Computed values

Compound	Space group	Case	experimental value	Functional	Result
H-phase Ti₂AlN	-	-2.4% (0001) biaxial strain	-	revPBE	electronic DOS in a window of about ±0.2 eV centered on the Fermi energy 0.445 states/eV per atom
CsCl-type SbIn	-	-	-	DFT-LDA	electronic DOS in a window of about ±0.2 eV centered on the Fermi energy 0.587 states/eV per atom; average electron speed at the Fermi level 11.10 10⁵ m/s
cubic LaH₂	-	external pressure of 2.5 GPa	LaH2 (Fm-3m): plasma energy 3.88 eV (film, ellipsometry)	r2SCAN meta-GGA	electronic DOS in a window of about ±0.2 eV centered on the Fermi energy 0.296 states/eV per atom; average electron speed at the Fermi level 5.446 10⁵ m/s; free-carrier plasma energy averaged over all directions 4.064 eV; directionally averaged resistivity–mean free path product 16.95 10⁻¹⁶ Ω m²
rocksalt HfN	Fm3̄m, cubic	+3% (001) biaxial strain	HfN (Fm-3m): plasma energy 7.3 eV (film, 295 K, Drude-Lorentz fit to published optical spectra), plasma energy 8.09 eV (film, 295 K, Drude-Lorentz fit to published optical spectra)	r2SCAN meta-GGA	electronic DOS in a window of about ±0.2 eV centered on the Fermi energy 0.306 states/eV per atom; average electron speed at the Fermi level 10.68 10⁵ m/s; free-carrier plasma energy averaged over all directions 8.984 eV; free-carrier plasma energy in the ab plane 8.835 eV; Drude ħω_p (c-axis component) 9.274 eV; directionally averaged resistivity–mean free path product 6.832 10⁻¹⁶ Ω m²
B2 RuAl	Pm-3m	-	-	PW91	electronic DOS in a window of about ±0.2 eV centered on the Fermi energy 0.775 states/eV per atom; average electron speed at the Fermi level 5.662 10⁵ m/s
hexagonal WCo	P6̄m2, hexagonal	-	-	DFT (PBEsol)	electronic DOS in a window of about ±0.2 eV centered on the Fermi energy 1.046 states/eV per atom; spin polarization ratio near the Fermi energy -13.65 %; maximum atom-resolved spin moment 0.421 μB
trigonal Pd₂AuIn₂	P3m1, trigonal	-	-	DFT (PBEsol)	electronic DOS in a window of about ±0.2 eV centered on the Fermi energy 0.391 states/eV per atom
rhombohedral NiCuAl₅	R3m, rhombohedral	-	-	DFT (PBEsol)	electronic DOS in a window of about ±0.2 eV centered on the Fermi energy 0.363 states/eV per atom